First-principles data

Within DFT-HSE06, Ag8Sb5As3S16 (P1) is found to have a calculated min. direct gap of 1.89 eV, a calculated electronic band gap E$_{g}$ with SOC included of 1.82 eV and a calculated minimum vertical band gap in the presence of SOC of 1.87 eV. strontianite (SrCO$_{3}$) (Pnma) was studied in DFT-r2SCAN, where its calculated min. direct gap equals 5.16 eV. Within r²SCAN+U+rVV10, tetragonal Cu$_{2}$MnI$_{4}$ (P$\bar{4}$2m) is found to have a calculated min. direct gap of 2.26 eV and a calculated electronic band gap E$_{g}$ with SOC included of 2.13 eV. orthorhombic Cs$_{2}$(HF)(HF$_{2}$)Cl (Fmm2) was studied in DFT-HSE06, where its calculated min. direct gap equals 7.07 eV and its calculated electronic band gap E$_{g}$ with SOC included equals 7.06 eV. monoclinic C$_{18}$H$_{18}$N$_{2}$S$_{2}$ (Cc) was studied in DFT-HSE06, where its calculated min. direct gap equals 3.74 eV and its calculated electronic band gap E$_{g}$ with SOC included equals 3.74 eV. cubic MgTe (F$\bar{4}$3m) was studied in HSE06+D3, where its calculated min. direct gap equals 3.52 eV, its calculated electronic band gap E$_{g}$ with SOC included equals 3.20 eV, its theoretical density equals 3.93 g cm⁻³ and its E$_{hull}$ (compound itself excluded from the hull) equals 68 meV/atom. In experiments on MgTe (F-43m), the band gap is 3.4 eV (zincblende, direct, low temperature) and the band gap is 3.6 eV. In experiments on MgTe (wurtzite, P63mc), the density is 3.85 g/cm³. LuYO2(O2) (P3m1) was studied in DFT-HSE06, where its calculated min. direct gap equals 5.04 eV, its calculated electronic band gap E$_{g}$ with SOC included equals 4.85 eV, its theoretical density equals 6.86 g cm⁻³ and its E$_{hull}$ (compound itself excluded from the hull) equals 152 meV/atom. h-TbInO$_{3}$ (r2SCAN-optimized structure) was studied in CAM-B3LYP (remark: 4f levels left out), where its calculated min. direct gap equals 6.83 eV. monoclinic Na$_{2}$Lu(CO$_{3}$)(PO$_{4}$) (P2$_{1}$/m) was studied in DFT-HSE06, where its calculated min. direct gap equals 6.38 eV and its calculated electronic band gap E$_{g}$ with SOC included equals 6.35 eV. Within DFT-HSE06, Cu2HfTe2S (C2/m) is found to have a calculated min. direct gap of 1.19 eV, a calculated electronic band gap E$_{g}$ with SOC included of 0.88 eV and a calculated minimum vertical band gap in the presence of SOC of 1.13 eV. Within DFT-r2SCAN, monoclinic Sr$_{2}$TbPaO$_{6}$ (P2$_{1}$/c) (remark: 4f levels left out) is found to have a calculated min. direct gap of 3.91 eV, a calculated electronic band gap E$_{g}$ with SOC included of 3.50 eV and a calculated minimum vertical band gap in the presence of SOC of 3.55 eV. Within DFT-HSE06, monoclinic AgZrBr$_{6}$ (C2/m) is found to have a calculated min. direct gap of 1.01 eV. chalcopyrite BeSiAs$_{2}$ (I$\bar{4}$2d) was studied in DFT-HSE06, where its calculated min. direct gap equals 1.64 eV. Within DFT-HSE06, orthorhombic BaWS$_{4}$ (Pnma) is found to have a calculated min. direct gap of 2.47 eV. monoclinic Ba$_{2}$GeO$_{2}$S$_{2}$ (P2$_{1}$/m) was studied in GW (G₀W₀@r²SCAN), where its calculated min. direct gap equals 4.94 eV, its Z factor at the valence band edge equals 0.78, its quasiparticle weight at the conduction band minimum equals 0.83, its calculated electronic band gap E$_{g}$ with SOC included equals 4.89 eV and its calculated minimum vertical band gap in the presence of SOC equals 4.94 eV. Within DFT-HSE06, orthorhombic Sn$_{2}$O$_{3}$ (Pca2$_{1}$) is found to have a calculated min. direct gap of 2.74 eV and a calculated electronic band gap E$_{g}$ with SOC included of 2.34 eV. Rb2Pd3S4 (Fddd) was studied in DFT-HSE06, where its calculated min. direct gap equals 2.40 eV. cubic Li$_{3}$Bi was studied in DFT-HSE06, where its calculated min. direct gap equals 1.56 eV, its calculated electronic band gap E$_{g}$ with SOC included equals 0.20 eV and its calculated minimum vertical band gap in the presence of SOC equals 0.97 eV. Experiment gives Li3Bi (Fm-3m) a band gap of 0.7 eV (thermal gap). Ba2ZnS3 (Pnma) was studied in DFT-HSE06, where its calculated min. direct gap equals 2.91 eV and its calculated electronic band gap E$_{g}$ with SOC included equals 2.89 eV. When Ba2ZnS3 (Pnma) is measured, the band gap is 3.18 eV (powder, optical absorption spectrum). Within DFT-HSE06, trigonal CsRbZrCl$_{6}$ (P$\bar{3}$1c) is found to have a calculated min. direct gap of 5.07 eV and a calculated electronic band gap E$_{g}$ with SOC included of 5.04 eV. Within r²SCAN+U, K2VW3O12 (C2/m) is found to have a calculated min. direct gap of 1.10 eV and a calculated electronic band gap E$_{g}$ with SOC included of 1.01 eV. Within DFT-HSE06, MoHg7As6P6O (P1) is found to have a calculated min. direct gap of 0.82 eV. Within DFT-HSE06, tetragonal Rb$_{3}$Ca$_{2}$Br$_{6}$F (I4/mmm) is found to have a calculated min. direct gap of 5.53 eV and a calculated electronic band gap E$_{g}$ with SOC included of 5.36 eV. trigonal SrFePuO$_{6}$ (P$\bar{3}$1c) was studied in DFT-HSE06, where its calculated min. direct gap equals 2.79 eV. Within DFT-HSE06, triclinic CuZnW$_{2}$O$_{8}$ (P1) is found to have a calculated min. direct gap of 3.72 eV and a calculated electronic band gap E$_{g}$ with SOC included of 3.58 eV. Cl12ReSe2 (Fdd2, #43) was studied in DFT-HSE06, where its calculated min. direct gap equals 2.62 eV. Within B3LYP, triclinic NaSi$_{3}$BO$_{8}$ (P$\bar{1}$) is found to have a calculated min. direct gap of 7.39 eV. triclinic AgCd$_{2}$TeO$_{6}$ (P1) was studied in DFT-r2SCAN, where its calculated min. direct gap equals 0.79 eV and its calculated electronic band gap E$_{g}$ with SOC included equals 0.67 eV. Within DFT-HSE06, orthorhombic Cs$_{5}$Am$_{2}$S$_{4}$ICl$_{8}$ (Immm) is found to have a calculated min. direct gap of 0.89 eV. monoclinic C$_{16}$H$_{16}$ClNO$_{3}$ (P2$_{1}$) was studied in r²SCAN+rVV10, where its calculated min. direct gap equals 2.64 eV. Within DFT-HSE06, δ-SrSiO$_{3}$ is found to have a calculated min. direct gap of 6.19 eV and a calculated electronic band gap E$_{g}$ with SOC included of 6.19 eV. Within DFT-HSE06, rhombohedral Na$_{2}$Li$_{6}$PtO$_{6}$ (R$\bar{3}$) is found to have a calculated min. direct gap of 3.80 eV, a calculated electronic band gap E$_{g}$ with SOC included of 3.78 eV and a calculated minimum vertical band gap in the presence of SOC of 3.78 eV.